DFT results

In experiments on Ag2Se (P212121), the band gap is 0.2 eV (polycrystal). In experiments on Ag2Se (orthorhombic, P212121), the density is 8.2 g/cm³. Calculations on tetragonal Ag$_2$Se (silver selenide) (space group P4$_2$/m) (nonmagnetic calculation) with HSE06 yield a computed least direct gap of 2.56 eV and a density of 6.12 g/cm³.
Calculations on tetragonal ZrTi$_2$InB (space group P4/mmm) with r2SCAN yield a computed band gap of 0.0 eV.
Calculations on tetragonal MgZr$_4$N$_5$ (space group I4/m) with r2SCAN yield a magnetic moment of 0.0 μB/atom.
With HSE06, we obtain for hexagonal AuCuFe$_2$O$_4$ (space group P$\bar{6}$m2) a computed band gap of 1.0 eV.
Calculations on monoclinic Y$_4$Bi$_2$AsP (space group P2/m) with r2SCAN+rVV10 yield a wavelength (dip in reflectance) of 580 nm and a reflectance (dip in reflectance) of 33 %.
With r2SCAN+rVV10, we obtain for the Pd(110) (Fm$\bar{3}$m)/Mg$_2$Ge(111) (Fm$\bar{3}$m) interface (remark: this method failed a lab check: work of separation) a work of separation of 3.21 J/m².
Calculations on NdCl3·6H2O (space group P2/c, no. 13) with r2SCAN+rVV10 yield an elastic constant (C11) of 49.3 GPa, an elastic constant (C12) of 22.5 GPa, an elastic constant (C13) of 20.9 GPa, an elastic constant (C22) of 37.7 GPa, an elastic constant (C23) of 12.9 GPa and an elastic constant (C33) of 41.4 GPa.
With r2SCAN+rVV10, we obtain for triclinic C$_{11}$H$_{14}$CuN$_4$O$_7$ (space group P$\bar{1}$) an electrons per atom (filled shells, N 2p) of 3.7, a band centre from the valence band top (filled shells, N 2p) of -5.03 eV, an electrons per atom (filled shells, H 1s) of 0.5 and a band centre from the valence band top (filled shells, H 1s) of -6.52 eV.